Computed values

r2SCAN run on GeNb2O6 (space group R3m) finished: minimum niobium–oxygen bond distance d_min = 1.82 Å, minimum germanium–oxygen bond distance d_min = 2.00 Å
r2SCAN run on AlCrSe3 (space group Pnma), at 600 K finished: cubic anharmonic force as a percentage of the harmonic force at classical thermal displacements = 23, percent of heat-carrying phonon scattering due to four-phonon processes = 10, percent of lattice heat conduction due to interband phonon tunneling = 2
DD-r2SCANH with spin-orbit coupling run on Sr2ZnGe2OS6 (space group P-421m) finished: bandgap difference (lowest direct − fundamental, DD-r2SCANH) = 0.03 eV
r2SCAN run on Nb3Cr2Ru (space group P4/mmm) finished: PDOS(EF) of niobium 4d orbitals per eV per atom of Nb = 0.29, PDOS(EF) of chromium 3d orbitals per eV per atom of Cr = 0.59, PDOS(EF) of ruthenium 4d orbitals per eV per atom of Ru = 0.30
LDA run on TlAlO2 (space group P63/mmc) finished: mean atomic volume = 12.2 A^3/atom [experimental value: TlAlO2 (R-3m): volume = 14.90 Å³/atom (diffraction)]
r2SCAN run on MgHf2Ta2C2 (space group P3m1) finished: mean atomic volume = 15.9 A^3/atom
r2SCAN+SOC run on Rb2GeSe3 (space group C2/m) finished: S_undoped(900 K) = -673 μV/K
HSE06+SOC run on Sr3In2P4 (space group Pnnm), electrons as charge carriers finished: largest ratio of power factor to scattering time at 300 K with a thermopower of at least 100 μV/K in magnitude = 2.4 ×10¹⁰ W/(m K² s)
r2SCAN run on KGdF4 (space group Pnma) finished: average K Bader charge = 0.89 e, average Gd Bader charge = 2.35 e, average F Bader charge = -0.81 e
r2SCAN+rVV10 run on C18H20Li2O12 (space group P-1) finished: 44 component of the elastic stiffness tensor in Voigt notation = 7.7 GPa, 55 component of the elastic stiffness tensor in Voigt notation = 17.3 GPa, 66 component of the elastic stiffness tensor in Voigt notation = 13.2 GPa, 14 component of the elastic stiffness tensor in Voigt notation = 3.4 GPa, 15 component of the elastic stiffness tensor in Voigt notation = 9.9 GPa, 16 component of the elastic stiffness tensor in Voigt notation = -13.1 GPa
r2SCAN run on Sc2MgHg (space group Fm-3m) finished: CIE L* = 73, a* (CIELAB colour) = 2, b* = -1, metric chroma C*ab = 2
r2SCAN run on K2AuCuSe2 (space group C2/m) finished: ΔHf = -0.83 eV/atom
r2SCAN+rVV10 shifted to the HSE06 gap run on RbLiZnPo2 (space group I-4m2) finished: ordinary-ray index of refraction at a wavelength of 589 nm = 3.04, RI at 589 nm (along c) = 2.96
r2SCAN run on LiCoGe (space group P4/nmm) finished: PDOS(EF) of cobalt 3d orbitals per eV per atom of Co = 0.49, PDOS(EF) of germanium 4s orbitals per eV per atom of Ge = 0.025, PDOS(EF) of germanium 4p orbitals per eV per atom of Ge = 0.27
HSE06 run on ordered Zn0.5Hg0.5Se0.75S0.25 (space group Pm) finished: mean atomic volume = 25.3 A^3/atom
r2SCAN+rVV10 run on HgAsP (space group Cm) finished: width of the hyperbolic region = 0.09 eV, absorptive part ε2 of the interband dielectric function averaged from 800 to 2500 nm = 6.7